{"compound": "Cu3Ru7O20", "space_group": "Cmmm", "method": "DFT (r2SCAN)", "magnetization M [μB/atom]": 0.01}
{"compound": "GeNF", "space_group": "P213", "method": "DFT (r2SCAN)", "average volume per atom [Å^3/atom]": 11.4}
{"compound": "CaPdF4", "space_group": "I4_1/a", "method": "hybrid DFT (HSE06)", "calculated bandgap energy [eV]": 3.30}
{"compound": "Cu2CoGeS4", "space_group": "I-42m", "method": "DFT (r2SCAN)", "density [g cm⁻³]": 4.43, "E_compound − E_competing phases [meV atom⁻¹]": -8, "cohesive energy per atom [eV atom⁻¹]": 3.98, "experiment": "density = 4.3747 g/cm³ (tetragonal, from X-ray lattice parameters)"}
{"compound": "Na2Li3Ta5S10", "space_group": "R3m", "method": "DFT (r2SCAN)", "K0 [GPa]": 90}
{"compound": "LuMg2Ga2", "space_group": "I4/mmm", "system": "compare: mixture", "method": "PBEsol against the same mixture", "PBEsol decomposition energy ΔE_decomp (compound minus competing-phase mixture) [meV atom⁻¹]": 63}
{"compound": "B2 SrCd", "method": "DFT (LDA)", "DOS within ~0.2 eV of EF [states/eV per atom]": 0.643, "mean Fermi speed [10⁵ m/s]": 5.948}
{"compound": "cubic rhenium trioxide", "system": "-3% (111) biaxial strain", "method": "DFT (PBEsol)", "calculated bandgap energy [eV]": 0.00, "experiment": "unstrained ReO3 (Pm-3m): band gap = 0 eV (a metal, no gap)"}